First-principles data

compound, symmetry, case, method, atomic volume [A^3/atom], measured
double perovskite Ba2NiMoO6, -, -, r²SCAN+rVV10, 12.9, volume = 13.03 Å³/atom (diffraction)
W2GaC, P63/mmc, -, BLYP, 14.1, -
In2BiSbSe4, P2/m, +1.6% biaxial strain in the (001) plane, r2SCAN, 28.2, -
ScTiP2, R-3m, -, PBEsol, 16.4, -
Mg8PtZn2, C2/m, -, r2SCAN, 19.3, -
Nb0.033Si0.967C, F-43m, random solid solution, r2SCAN, 10.5, -
HfInSn, Cmcm, -, PET-MAD-S 1.6 (machine-learned potential), 22.2, -
Ba4PdTaO8, Cmmm, -, r2SCAN, 16.1, -
ZnNi4AlP, P4/mmm, -, SevenNet-0 (machine-learned potential), 12.1, -
ThPuS4, P4/mmm, -, r2SCAN, 23.8, -
Th2GeTe, R-3m, -, PBEsol, 29.0, -
Na2Sn(PO4)2, P-3, -, r2SCAN, 13.3, -
ScCl5, P2/m, -, r²SCAN+rVV10, 27.4, -
Pt4Au3Sn, I4/mmm, -, r²SCAN+rVV10, 16.4, -
LiC3O3N3H3Cl, R3m, -, r²SCAN+rVV10, 11.2, "volume = 11.57 Å³/atom (298 K, diffraction)"
Sc4PtAl3, P4/mmm, -, r2SCAN, 18.8, -